DFT results

## tetragonal Sn3PtRh4Sr2 (P-4m2, no. 115)
r2SCAN results
resistivity × MFP, worst axis: 30.1 ×10⁻¹⁶ Ω m²

## rhombohedral Ni3Ba (11-20) (R-3m, no. 166), 10.2 Å thin film
v2-sregTM results
average DOS within approximately ±0.2 eV of the Fermi level: 1.226 states/eV per atom

## Ta (Im-3m)
rVV10 results
bulk modulus B: 196 GPa
observed: bulk modulus 192 GPa (bcc, single crystal, 300 K, adiabatic)

## hexagonal Nb4TiTe8 (P63/mmc, no. 194)
r2SCAN+rVV10 results
DOS at the Fermi level: 0.35 per eV per atom

## rhombohedral Sr7HfB6O18 (R-3, no. 148), O self-interstitial (O_i), at the allowed chemical potentials that minimize its formation energy
r2SCAN with HSE06 band edges results
remark: further charges may be stable
charge-state 0 formation energy (EF at the VB maximum): 2.31 eV
charge-state -1 formation energy (EF at the VB maximum): 4.51 eV
charge-state -2 formation energy (EF at the VB maximum): 7.19 eV

## rhombohedral ordered Zr0.5Ti0.5N (R-3m, no. 166)
r2SCAN results
mean linear CTE at 300 K: 7.4 ×10⁻⁶ K⁻¹
mean αL (300–1000 K): 8.8 ×10⁻⁶ K⁻¹
αL (full QHA, 300 K): 7.7 ×10⁻⁶ K⁻¹
electronic contribution to the thermal expansion coefficient: 0.1 ×10⁻⁶ K⁻¹
mean Gruneisen coefficient γ(300 K): 1.94
thermal pressure coefficient γV at 300 K: 5.8 MPa/K

## trigonal ordered Ba0.5Ca0.5AuSn (P-3m1, no. 164)
r2SCAN results
magnitude of CQ(Ca): 1.41 MHz
highest-frequency Ca NQR line: 0.302 MHz
Vzz(Sn): 15.0 ×10²¹ V/m²
Sn-site field-gradient asymmetry parameter: 0.00

## SrCu2O2 (I41/amd)
r2SCAN results
bulk modulus B: 83 GPa

## monoclinic Na2LiMnCO7P (P21/m, no. 11)
HSE06 results
calculated band gap Eg: 5.2 eV

## monoclinic MnBaSe2 (P21/c, no. 14), T = 300 K
r2SCAN+rVV10 results
wavenumber below which vibrational modes carry 50% of the heat current: 34 1/cm
wavenumber below which vibrational modes carry 90% of the heat current: 96 1/cm

## rhombohedral Co2Ca3O6 (R-3c, no. 167)
PBE+U results
total magnetic moment per atom: 0.0 μB per atom
observed: saturation moment per atom 0.4364 μB (Co2Ca3O6-type chain structure, magnetization)

## tetragonal CsAs4F13 (I-4, no. 82)
r2SCAN results
Bader partial charge averaged over Cs sites: 0.97 e
Bader partial charge averaged over As sites: 2.08 e
Bader partial charge averaged over F sites: -0.71 e

## tetragonal Al2AgCuTe4 (I-4, no. 82)
LDA results
average volume per atom: 27 Å³ per atom

## tetragonal PtCsFrH2 (I4mm, no. 107), 3:3 superlattice
r2SCAN results
remark: doubtful
hole effective mass (harmonic mean over directions): 2.618 m_e

## tetragonal Al2Pt2La (I4/mmm, no. 139)
r2SCAN results
volume-specific absorption cross-section σ_abs/V of a small sphere in H₂O (400–700 nm): 26 μm²/μm³
volume-specific absorption cross-section σ_abs/V of a small sphere in H₂O (700–1350 nm): 4.5 μm²/μm³

## V2Mn (Cmcm)
r2SCAN results
Im ε_inter at ħω = 3 eV: 27
Im ε_inter at ħω = 5 eV: 10

## cubic TiSr6O8 (Fm-3m, no. 225), substitutional K on the Sr site (K_Sr), 1 out of 12
PBEsol results
largest single-site spin moment (m_max): 0.154 μB

## orthorhombic SnPtS (Pca21, no. 29)
r2SCAN results
highest longitudinal-optic (LO) polar mode frequency: 330 1/cm

## trigonal Al2Cr3TaC2 (P3m1, no. 156)
r2SCAN results
first-neighbor distance r(Cr–C): 1.99 Å
first-neighbor distance r(Ta–C): 2.17 Å
first-neighbor distance r(Cr–Al): 2.67 Å

## tetragonal In2LaCa (P4/mmm, no. 123)
r2SCAN results
CIE L*: 84
a*: -3
CIELAB b*: 3
C*ab: 4

## AsP3 (Pm)
r2SCAN+rVV10 shifted to the HSE06 gap results
calculated absorption onset relative to the band gap: 0.23 eV
E_onset (direct absorption, α = 10/μm): 1.96 eV
optical absorption coefficient for vertical transitions at a wavelength of 589 nm: 11 per μm
ideal solar conversion efficiency of a 0.5 micron thick PV cell without phonon-assisted absorption: 14.4 %

## tetragonal Al4In3AuBa2 (P-4m2, no. 115)
r2SCAN results
density of states at the Fermi level with spin-orbit coupling: 0.33 per eV per atom

## brownmillerite-type Co2La2O5
r2SCAN+U results
bulk/shear modulus ratio: 3.09
longitudinal acoustic velocity: 5.17 km/s
vt: 2.46 km/s
average speed of sound: 2.77 km/s
characteristic Debye temperature Θ: 343 K
minimum lattice thermal conductivity κ_min: 0.97 W/m-K

## BaV13O18 (P1), neutral O vacancy, site 1a at 0.41 0.46 0.78, O-rich
r2SCAN+U results
change in total magnetic moment: 0.0 μB

## Mg2AlTaN4 (Pmn21)
r2SCAN results
average volume of magnesium atoms by Bader partitioning: 5.2 Å^3
average volume of aluminum atoms by Bader partitioning: 3.9 Å^3
average volume of tantalum atoms by Bader partitioning: 11.6 Å^3
average volume of nitrogen atoms by Bader partitioning: 18.2 Å^3

## tetragonal Rh2NiTi3 (P4/mmm, no. 123)
r2SCAN results
elastic tensor component C11: 248 GPa
elastic tensor component C12: 157 GPa
elastic tensor component C13: 176 GPa
elastic tensor component C33: 240 GPa
elastic tensor component C44: 51.7 GPa
elastic tensor component C66: 55.4 GPa

## rhombohedral tin disulfide (SnS2) (R-3m, no. 166), electrons in the conduction band
r2SCAN + SOC results
maximum power factor per unit relaxation time (PF/τ) at 300 K: 15 ×10¹⁰ W/(m K² s)
maximum power factor per unit relaxation time (PF/τ) at 600 K: 32 ×10¹⁰ W/(m K² s)
maximum power factor per unit relaxation time (PF/τ) at 900 K: 52 ×10¹⁰ W/(m K² s)

## tetragonal Hf3Ge (P42/n, no. 86)
r2SCAN results
ρ: 12.47 g/cm^3
decomposition energy (negative if stable): 19 meV/atom
atomization energy per atom: 6.26 eV/atom
DOS(EF): 0.76 per eV per atom

## rhombohedral Zn4PtRh3 (R-3m, no. 166)
r2SCAN results
average volume of rhodium atoms by Bader partitioning: 16.1 Å^3
average volume of platinum atoms by Bader partitioning: 18.3 Å^3
average volume of zinc atoms by Bader partitioning: 10.3 Å^3

## MnFe11Co4Pd2Ni2 (I4mm)
r2SCAN results
average volume per atom: 12 Å³ per atom

## B1 calcium oxide, temperature: 300
Boltzmann equation in the hybrid HSE06 results
mean phonon thermal conductivity at 300 K from Boltzmann transport with the HSE06 hybrid functional: 25.44 W/m-K
lowest principal lattice thermal conductivity (LTC) at 300 K from an HSE06 phonon BTE calculation: 25.44 W/m-K
ratio of maximum to minimum directional lattice thermal conductivity at 300 K from the Boltzmann transport equation with HSE06: 1.00
average phonon linewidth-to-frequency ratio at 300 K from the Boltzmann transport equation with HSE06: 1.60 %
proportion of lattice thermal conductivity due to interband phonon tunnelling at 300 K (Boltzmann transport, HSE06): 1.00 %
observed: thermal conductivity 14 W/(m K) (ceramic, pore-free)

## rhombohedral Zn5Mg2STe6 (R3m, no. 160)
HSE06 results
unit-cell parameter a: 4.333 Å
cell parameter along the c axis: 74.62 Å